DFT results

## Zr₃O [P6₃22]
MS1 results
electronic DOS in a window of about ±0.2 eV centered on the Fermi energy: 0.673 states/eV per atom

## BaPd₂Ge [P6₃/mmc], (112̄0) facet, thickness t = 10.9 Å
vdW-DF3-opt1 results
remark: doubtful
electronic DOS in a window of about ±0.2 eV centered on the Fermi energy: 0.678 states/eV per atom

## Fe₂B [C2/m]
WC results
electronic DOS in a window of about ±0.2 eV centered on the Fermi energy: 0.657 states/eV per atom
spin polarization near the Fermi level: -34.99 %
largest single-site spin moment (m_max): 2.034 μ_B
experiment: Fe2B (tetragonal CuAl2-type, I4/mcm): ordered moment 1.9 μB (for Fe)

## MnCo5P [P4/mmm]
HSE06 results
electronic DOS in a window of about ±0.2 eV centered on the Fermi energy: 0.338 states/eV per atom
spin polarization near the Fermi level: -22.94 %
largest single-site spin moment (m_max): 4.007 μ_B